{"compound": "CsCl-type IrAl", "method": "PBE+D3", "cell volume per atom [Å³/atom]": 13.3}
{"compound": "PrGeSi", "space_group": "Imma", "method": "r2SCAN", "cell volume per atom [Å³/atom]": 22.3}
{"compound": "monoclinic SnH3F9", "space_group": "Cc", "method": "r²SCAN+rVV10", "cell volume per atom [Å³/atom]": 11.3}
{"compound": "VWC2", "space_group": "Imm2", "method": "r2SCAN", "cell volume per atom [Å³/atom]": 9.9}
{"compound": "orthorhombic TiSSe", "space_group": "Pnma", "method": "PBEsol", "cell volume per atom [Å³/atom]": 20.0}
{"compound": "chalcopyrite ZnGeSb2", "space_group": "I-42d", "system": "(001) biaxial strain, ε = +1.5%", "method": "PBEsol", "cell volume per atom [Å³/atom]": 28.5}
{"compound": "cubic cadmium orthovanadate", "space_group": "P4_332", "method": "r²SCAN+U", "cell volume per atom [Å³/atom]": 13.3}
{"compound": "CrP2O7", "space_group": "P21", "method": "r2SCAN", "cell volume per atom [Å³/atom]": 12.3}
{"compound": "monoclinic KBa3ZnTa3N8", "space_group": "P2_1/c", "method": "r2SCAN", "cell volume per atom [Å³/atom]": 18.1}
{"compound": "tetragonal AgTeSe2", "space_group": "I4mm", "method": "r2SCAN", "cell volume per atom [Å³/atom]": 24.3}
{"compound": "triclinic C5H15NO6P2", "space_group": "P-1", "method": "r²SCAN+rVV10", "cell volume per atom [Å³/atom]": 8.4, "experiment": "volume 8.92 Å³/atom (293 K, diffraction)"}
{"compound": "triclinic C7H9AuN4S2", "space_group": "P-1", "method": "r²SCAN+rVV10", "cell volume per atom [Å³/atom]": 11.8, "experiment": "volume 12.32 Å³/atom (100 K, diffraction)"}
{"compound": "orthorhombic Ca2FeO4 (calcium iron oxide)", "space_group": "Pbam", "method": "r²SCAN+U", "cell volume per atom [Å³/atom]": 11.9}
{"compound": "tetragonal GaMoO4F", "space_group": "P4/nmm", "system": "under an applied pressure of 12 GPa", "method": "HSE12s", "cell volume per atom [Å³/atom]": 11.8}
{"compound": "trigonal TlMgInCl6 (thallium magnesium indium chloride)", "space_group": "P312", "method": "HSE06", "cell volume per atom [Å³/atom]": 30.1}
{"compound": "Mn2Fe5Pt3", "space_group": "P2/m", "method": "PBEsol", "remark": "doubtful", "cell volume per atom [Å³/atom]": 12.4}
{"compound": "orthorhombic KGaSb4 (potassium gallium antimonide)", "space_group": "Pnma", "method": "r2SCAN", "cell volume per atom [Å³/atom]": 33.5}
{"compound": "hexagonal IrNb3Te6 (iridium niobium telluride)", "space_group": "P6_322", "method": "r2SCAN", "cell volume per atom [Å³/atom]": 24.3}
{"compound": "Ba8RhAgAu2", "space_group": "P2/m", "method": "r2SCAN", "cell volume per atom [Å³/atom]": 47.6}
{"compound": "rhombohedral AgBC4PN3", "space_group": "R3m", "system": "under uniaxial strain of -2.4% in the [11-20] direction", "method": "HSE06", "cell volume per atom [Å³/atom]": 20.8}
{"compound": "cubic BiCu6O8Br", "space_group": "Fm-3m", "method": "r2SCAN", "cell volume per atom [Å³/atom]": 12.3}
{"compound": "Au4Ga2Ge7", "space_group": "Amm2", "method": "r2SCAN", "cell volume per atom [Å³/atom]": 21.3}
{"compound": "tetragonal LiCm5S8", "space_group": "I-4", "method": "r2SCAN", "cell volume per atom [Å³/atom]": 21.6}
{"compound": "CaCuZnMnSe4", "space_group": "I-4", "method": "r2SCAN", "cell volume per atom [Å³/atom]": 23.1}